First-principles data

According to HSE06, HfZrAl (space group Pm) has a calculated band gap of 0.00 eV. At the r2SCAN level, amorphous W33Te67 oxide (remark: a learned potential made the glass) shows a static dielectric constant of 23.224. According to MACE-MPA-0 (machine-learned potential), Ni9PtMn2 (space group No. 164) has a volume of 11.7 Å³ per atom. According to PET-OMAD-S (machine-learned potential), Al5Ga3PAs7 (space group No. 6) has a formation energy of -0.40 eV per atom. At the PBEsol+D3(BJ) level, ZnSiN2 (space group No. 166) (+2.4% uniaxial strain along [0001], other dimensions held) shows a calculated smallest direct gap of 2.942 eV. According to r2SCAN, C15 Zn2Zr has a mean Bader basin volume (Zr) of 16.9 Å³ and a mean Bader basin volume (Zn) of 16.4 Å³. At the r2SCAN level, rhombohedral GaF3 shows a highest mode slope of 0.1 cm-1/GPa, a highest mode Gruneisen parameter of 0.01, a least Gruneisen parameter of modes from 50 cm-1 of 0.01 and a bulk modulus of 38 GPa. Experimentally, it has a bulk modulus of 28 GPa (powder, angle-dispersive X-ray diffraction up to 10 GPa). According to r2SCAN, Ga7Au4Y3 (space group No. 12) has a states at the Fermi level per eV per atom of its element (Y 4d) of 0.48, a states at the Fermi level per eV per atom of its element (Au 5d) of 0.072, a states at the Fermi level per eV per atom of its element (Ga 4s) of 0.047 and a states at the Fermi level per eV per atom of its element (Ga 4p) of 0.21. According to r2SCAN+rVV10, HgAg2SiSe4 (space group No. 121) has a volume of 25.4 Å³ per atom. According to r2SCAN, BaSrAl4O8 (space group Imm2) has a r2SCAN gap without the coupling of 5.13 eV. At the PET-MAD-S 1.6 (machine-learned potential) level, ZrYHCl (space group No. 160) shows an elastic constant C44 of 37.23 GPa, a Poisson's ratio (Hill average) of 0.263, a longitudinal speed of sound in a polycrystal of 4.983 km/s, a transverse speed of sound in a polycrystal of 2.825 km/s and an elastic Debye temperature of 347.6 K. According to r2SCAN, ScSbSe (space group P4/nmm) has a volume of 24.4 Å³ per atom.